First-principles data

With GW (G0W0@r²SCAN), we obtain for AgCuSbO3 (Pc, #7) a calculated band gap of 2.01 eV.

Calculations on oP10-CrB4 with r²SCAN yield a highest mode slope of 3.9 cm-1/GPa, a highest mode Gruneisen parameter of 1.14, a least Gruneisen parameter of modes from 50 cm-1 of 0.47 and a bulk modulus of 275 GPa. In the lab, it shows a bulk modulus of 230 GPa (powder, high-pressure X-ray diffraction).

With r²SCAN+rVV10, we obtain for Sn3Se3S2Te (P1, #1) a lowest optical phonon at the zone centre (negative if imaginary) of 62.32 cm⁻¹.

With r²SCAN+rVV10, we obtain for Sr2Sb2S5 (P21/c, #14) a bulk over shear modulus of 1.91, a longitudinal sound speed of 3.70 km/s, a transverse sound speed of 2.06 km/s, a mean sound speed of 2.29 km/s, a Debye temperature of 225 K and a minimum lattice thermal conductivity of 0.47 W/(m K).

Calculations on PuAg2Cl6 (P42/mnm, #136) with r²SCAN+U yield a site moments (Ag) of -0.04 μB and a site moments (Pu) of 3.98 μB.

With r²SCAN+rVV10, we obtain for CaAl2Si2-type Cd2BaAs2(10-11) surface (Cd-terminated, with As beneath, from the bulk band edges) a surface electron affinity of 3.07 eV.

Calculations on C9H12N2O (P21, #4) with r²SCAN+rVV10 yield an energy above hull of 115 meV/atom, a cohesive energy of 4.77 eV/atom and a density of 1.37 g/cm³.

Calculations on the vacancy–vacancy complex (V_O–V_Hf) in o-HfO2 (Pca21, #29) with r²SCAN (remark: the host may rearrange around v_Hf–v_O(+2); a lower state of v_Hf–v_O(+2) may be missing; the host may rearrange around v_Hf–v_O(+1)) yield a transition level above valence band (+2/+1) of 0.46 eV.

With r²SCAN, we obtain for In4Ca9N (I4/m, #87) (remark: metallic, and in good metals electrons carry most of the heat) a bulk over shear modulus of 2.52, a longitudinal sound speed of 3.83 km/s, a transverse sound speed of 1.95 km/s, a mean sound speed of 2.19 km/s, a Debye temperature of 210 K and a minimum lattice thermal conductivity of 0.45 W/(m K).

With GGA-PBEsol, we obtain for a nickel-on-palladium substitution (Ni_Pd) (9-fold site) in Al6Pd4Ca (P-6m2, #187) (substituted fraction x = 1/12) a density of states within about 0.4 eV of the Fermi level of 0.357 states/eV per atom.

Calculations on Zr3O2 (R-3c, #167) with r²SCAN yield a permittivity at 633 nm (ε1) of 0.77 and a permittivity at 633 nm (ε2) of 18.

With r²SCAN, we obtain for Cd4Te2SeS (I-42m, #121) a calculated band gap of 0.94 eV.

Calculations on a nanosheet of Sn2HfS3Se3 (R3, #146) (thickness of 3 layers) with HSE06+D3 yield a cleavage energy of 0.22 J/m2.

Calculations on NiFe2Mn (P4/mmm, #123) (under biaxial strain of -1.6% in the (001) plane) with PBEsol+DMFT yield a largest lasting moment of a d shell in the paramagnet of 1.031 μB, a largest instantaneous moment of a d shell of 2.134 μB and a mass enhancement of the quasiparticles of 2.201.

With HSE, we obtain for LiPH2Se2 (C2/m, #12) a calculated layer band gap of 3.28 eV.

With r²SCAN, we obtain for the (013) surface of NiRh2 (Immm) a work function of 5.00 eV.

Calculations on KAsF6 (R-3, #148) (-3% [0001] uniaxial strain) with GGA-PBEsol (remark: without LO-TO splitting) yield a highest zone-center phonon of 657 cm-1. Measurements on unstrained KAsF6 (R-3) find a highest zone-centre phonon of 703 cm⁻¹ (powder, infrared absorption).

Calculations on Li4Pa3Se8 (R-3m) with r²SCAN+rVV10 yield an energy above hull of 71 meV/atom, a cohesive energy of 4.73 eV/atom, a density of 5.62 g/cm³ and a formation energy with spin-orbit coupling of -1.485 eV/atom.

Calculations on a cadmium-on-gallium substitution (Cd_Ga) in Ga3InN4 (Cm, #8) with r²SCAN, against HSE06's band edges yield a defect's deepest level, from the nearer band edge of 0.45 eV and a Cd's acceptor level above the valence-band top of 0.45 eV.

With r²SCAN, we obtain for Tm2Ru3Ge5 (Ibam) a permittivity at 633 nm (ε1) of 12 and a permittivity at 633 nm (ε2) of 15.

With HSE, we obtain for Ag5F4I (I4/m) (on the lattice of Ag5F4Br) a calculated band gap of 1.46 eV.

With HSE, we obtain for Ti3O8S (P1, #1) a calculated band gap of 3.55 eV.

With HSE, we obtain for Pb4GeS2Se3 (R-3m, #166) a density of 7.463 g/cm³, a mean distance to the nearest neighbour of 2.957 Å, a lattice constant a of 4.223 Å, a lattice constant c of 51.98 Å and a mean distance from the Ge site to its 6 nearest neighbours of 2.871 Å.

With r²SCAN, we obtain for ZnTiZr4(101) surface (P4/mmm, #123) (thickness t = 12.0 Å) a calculated band gap of 0.00 eV.